First-principles data

| compound | space group | method | result | experiment |
|---|---|---|---|---|
| triclinic MnSnF4 | P-1 | r2SCAN+U | modulus of rigidity 24.0 GPa; Young's modulus E 54.8 GPa; Poisson's coefficient ν 0.14; mass density 4.73 g/cm3; bulk modulus 22.6 GPa; A^U 1.0 | - |
| triclinic RbTiO3 | P-1 | DFT (r2SCAN) | modulus of rigidity 29 GPa; Young's modulus E 76 GPa | - |
| Heusler MgNi2In | - | DFT (r2SCAN) | modulus of rigidity 45 GPa; Young's modulus E 119 GPa | - |
| orthorhombic La6Ga2Sn | Immm | DFT (r2SCAN) | modulus of rigidity 14.1 GPa; Young's modulus E 37.5 GPa; Poisson's coefficient ν 0.33; mass density 6.18 g/cm3; bulk modulus 36.4 GPa | - |
| Sc6SiSe3S2 | C2/m | DFT (r2SCAN) | modulus of rigidity 57.8 GPa; Young's modulus E 143 GPa; Poisson's coefficient ν 0.23; mass density 4.24 g/cm3; bulk modulus 89.4 GPa; A^U 0.55 | - |
| ScTa4Mn5 | P4/mmm | DFT (r2SCAN) | modulus of rigidity 91.1 GPa; Young's modulus E 228 GPa; Poisson's coefficient ν 0.25; mass density 11.3 g/cm3; bulk modulus 149 GPa; A^U 0.26 | - |
| monoclinic La2CuAl2 | C2/m | DFT (r2SCAN) | modulus of rigidity 21.7 GPa; Young's modulus E 55.9 GPa; Poisson's coefficient ν 0.29; mass density 5.51 g/cm3; bulk modulus 36.2 GPa; A^U 2.4 | - |
| SrGa2O4 | Pnma | DFT (r2SCAN) | modulus of rigidity 89 GPa; Young's modulus E 228 GPa | - |
| rhombohedral CeCo12B6 | R-3m | DFT (r2SCAN) | modulus of rigidity 126 GPa; Young's modulus E 319 GPa; Poisson's coefficient ν 0.26; mass density 8.11 g/cm3; bulk modulus 221 GPa; A^U 0.12 | - |
| hexagonal WC | P-6m2 | DFT (r2SCAN) | modulus of rigidity 296 GPa; Young's modulus E 715 GPa | shear modulus 265 GPa, Young's modulus 710 GPa |
| triclinic MgV6O15 | P1 | r2SCAN+U | modulus of rigidity 43.5 GPa; Young's modulus E 113 GPa; Poisson's coefficient ν 0.30; mass density 3.69 g/cm3; bulk modulus 85.0 GPa; A^U 0.92 | - |
| triclinic Li7Ga9S16 | P1 | r2SCAN+rVV10 | modulus of rigidity 21 GPa; Young's modulus E 54 GPa | - |
| tetragonal La2TiIr3Si4 | P-4m2 | DFT (r2SCAN) | modulus of rigidity 41.4 GPa; Young's modulus E 114 GPa; Poisson's coefficient ν 0.38; mass density 9.26 g/cm3; bulk modulus 153 GPa; A^U 0.31 | - |
| tetragonal Ba5Si2Sb | I4/mcm | DFT (r2SCAN) | modulus of rigidity 17.6 GPa; Young's modulus E 43.6 GPa; Poisson's coefficient ν 0.24; mass density 4.60 g/cm3; bulk modulus 27.9 GPa; A^U 0.19 | - |
| hexagonal Mg3ZnAl3Ge2 | P-62m | DFT (r2SCAN) | modulus of rigidity 36.9 GPa; Young's modulus E 94.5 GPa; Poisson's coefficient ν 0.28; mass density 3.77 g/cm3; bulk modulus 72.0 GPa; A^U 0.55 | - |
| CoIr2Al3 | P4/mmm | DFT (r2SCAN) | modulus of rigidity 138 GPa; Young's modulus E 344 GPa; Poisson's coefficient ν 0.25; mass density 11.4 g/cm3; bulk modulus 228 GPa; A^U 0.03 | - |
| orthorhombic Ba4YZnRuMoO12 | Pmmn | r2SCAN+U+rVV10 | modulus of rigidity 74 GPa; Young's modulus E 191 GPa | - |
| tetragonal Mg2PdPt9 | P4/mmm | DFT (r2SCAN) | modulus of rigidity 83.6 GPa; Young's modulus E 223 GPa; Poisson's coefficient ν 0.33; mass density 17.5 g/cm3; bulk modulus 221 GPa; A^U 0.40 | - |
| tetragonal La2GeS | I4_1/amd | r2SCAN+rVV10 | modulus of rigidity 41.4 GPa; Young's modulus E 103 GPa; Poisson's coefficient ν 0.25; mass density 5.67 g/cm3; bulk modulus 69.0 GPa; A^U 0.94 | - |
| tetragonal Zn2GaPN4 | I-4 | DFT (r2SCAN) | modulus of rigidity 110 GPa; Young's modulus E 279 GPa; Poisson's coefficient ν 0.27; mass density 5.63 g/cm3; bulk modulus 200 GPa; A^U 0.79 | - |
| C14 TiMn2 | - | DFT (r2SCAN) | modulus of rigidity 93 GPa; Young's modulus E 206 GPa | Young's modulus 217 GPa (micro-indentation at room temperature) |
| rhombohedral Nd3Pt4 | R-3 | DFT (r2SCAN) | modulus of rigidity 29.1 GPa; Young's modulus E 80.1 GPa; Poisson's coefficient ν 0.38; mass density 12.9 g/cm3; bulk modulus 109 GPa; A^U 0.22 | - |
| trigonal SrMnTeO6 | P312 | r2SCAN+U | modulus of rigidity 53.6 GPa; Young's modulus E 138 GPa; Poisson's coefficient ν 0.29; mass density 5.01 g/cm3; bulk modulus 101 GPa; A^U 1.0 | - |
| monoclinic ReN2 | P2_1/c | DFT (r2SCAN) | modulus of rigidity 271 GPa; Young's modulus E 665 GPa | - |